Computed values

formula  symmetry  system  method  result  observed
L12 NiPd3  -  -  r2SCAN + spin-orbit coupling  total spin magnetisation (μ₀M_spin) 0.41 T  -
BaMg2Sb2  No. 164  at T = 300 K  r2SCAN+rVV10  median mean free path of heat-carrying phonons 49 nm; median speed of heat-carrying phonons 1.8 km/s; median τ of heat-carrying phonons 26 ps  -
La4As3(100)  No. 220  top layer half a plane of As, then 2 La  r2SCAN+rVV10  work function φ 2.75 eV  -
Pb6Cd2SeTe7  No. 6  Pb(Cd) (q = 0) defect (next to 6 Te), supercell size: 32 atoms  r2SCAN+rVV10  calculated largest energy gap near the Fermi level 0.751 eV; calculated gap between the highest occupied and lowest unoccupied levels 0.751 eV  -
Cs2LiHfSb2  No. 72  -  r2SCAN+rVV10  Li quadrupolar coupling constant CQ (absolute value) 0.081 MHz; maximum lithium nuclear quadrupole resonance (NQR) frequency 0.045 MHz; zz component of the Hf electric-field-gradient tensor in its principal axis system -20.6 ×10²¹ V/m²; (Vxx − Vyy)/Vzz at the Hf site 0.48; Hf quadrupolar coupling constant CQ (absolute value) 1675 MHz; maximum hafnium nuclear quadrupole resonance (NQR) frequency 350 MHz  -
SrPbCdO2Br2  No. 8  -  HSEsol  polycrystalline transverse sound velocity 1.734 km/s; ΘD (elastic) 204.7 K  -
CaZnOS  No. 186  -  DFT (PBEsol)  heat of formation -1.92 eV per atom  -
Th2AuSi3  No. 187  -  DFT (r2SCAN)  unscreened intraband plasma energy 4.26 eV; minimum Drude plasma frequency over polarization directions 2.33 eV; lowest volume plasmon energy Ep 15.09 eV; solar absorptance αs (opaque) 41 %; luminous transmittance T_lum for a 10 nm thin film 22 %; bandwidth of hyperbolic dispersion 0.00 eV  -
NiAs-type TiSe  No. 194  (11-20) biaxial strain, ε = -2%  DFT-LDA  cell volume per atom 15.8 Å³/atom  unstrained TiSe (P63/mmc): volume 17.06 Å³/atom (diffraction)
CuS2O7  No. 2  with the lattice vectors of CdS2O7  DFT (PBEsol)  nearest-neighbor distance averaged over all atoms 1.521 Å; avg. NN distance at the Cu site (6 neighbors) 2.186 Å  -
In2CrSbO8  Cmmm  -  r2SCAN+U  indium 5s occupation number per atom 0.5; band center ε_5s − E_VBM of occupied In states -5.32 eV; indium 5p occupation number per atom 0.7; band center ε_5p − E_VBM of occupied In states -3.69 eV; chromium 3d occupation number per atom 3.8; band center ε_3d − E_VBM of occupied Cr states -3.53 eV  -
Sc(IO3)3  R-3  electrons  HSE06 + spin-orbit coupling  thermoelectric power (TEP) at room temperature with doping of 1e+18 per cubic centimetre -620 uV/K; thermoelectric power (TEP) at room temperature with doping of 1e+19 per cubic centimetre -424 uV/K; thermoelectric power (TEP) at room temperature with doping of 1e+20 per cubic centimetre -248 uV/K; thermoelectric power (TEP) at room temperature with doping of 1e+21 per cubic centimetre -107 uV/K  -
Sc3Mg2Cu2  No. 65  -  DFT (r2SCAN)  total magnetic moment per atom 0.07 Bohr magnetons per atom  -
MnIrPtAl  No. 216  -  hybrid DFT (HSE06)  heat of formation -0.89 eV per atom  -
RbCo2Cl6  No. 15  -  r2SCAN+U+rVV10  total magnetic moment per atom 0.00 Bohr magnetons per atom  -
Sr2IrGe  No. 160  -  optB88-vdW  density of states within about 0.2 eV of the Fermi energy 0.912 states/eV per atom  -
Sc8Ni3  No. 12  -  DFT (r2SCAN)  plasma frequency 1.53 eV; root mean square (RMS) electron velocity on the Fermi surface 1.59 ×10⁵ m/s; product of electrical resistivity ρ and carrier mean free path λ 36.4 ×10⁻¹⁶ Ω m²; plasma frequency along the direction where it is lowest 1.20 eV; largest principal value of ωp 1.72 eV; electrical resistivity times electron mean free path (ρ·λ) for transport along the best axis 29.2 ×10⁻¹⁶ Ω m²  -
Rh2TaSi  No. 139  -  DFT (r2SCAN)  PDOS(EF) of rhodium 4d orbitals per eV per atom of Rh 0.57; PDOS(EF) of tantalum 5d orbitals per eV per atom of Ta 0.76; PDOS(EF) of silicon 3p orbitals per eV per atom of Si 0.27  -
Hf2GaN  No. 160  pressurized to 10 GPa  optB88-vdW  density of states within about 0.2 eV of the Fermi energy 0.345 states/eV per atom; mean Fermi speed 5.053 10⁵ m/s  -
Pb3AlF9·H2O  No. 2  -  DFT (r2SCAN)  O quadrupolar coupling constant CQ (absolute value) 7.55 MHz; maximum oxygen nuclear quadrupole resonance (NQR) frequency 2.04 MHz  -
GaS  No. 160  -  r2SCAN and r2SCAN+rVV10  maximum Pockels coefficient r_max 1.86 pm/V; maximum electro-optic figure of merit n³r 30.1 pm/V; largest electro-optic n³r normalised to the permittivity along the field 3.21 pm/V  -
KZnCrF6  No. 163  -  r2SCAN+U  average on-site force constant of K 43 N/m; average on-site force constant of Zn 180 N/m; average on-site force constant of Cr 466 N/m; average on-site force constant of F 126 N/m  -
Rh5IrAs3  No. 119  -  DFT (r2SCAN)  heat of formation -0.45 eV per atom  -
Mn6GePo4  No. 85  -  r2SCAN+rVV10  total magnetic moment per atom 0.00 Bohr magnetons per atom  -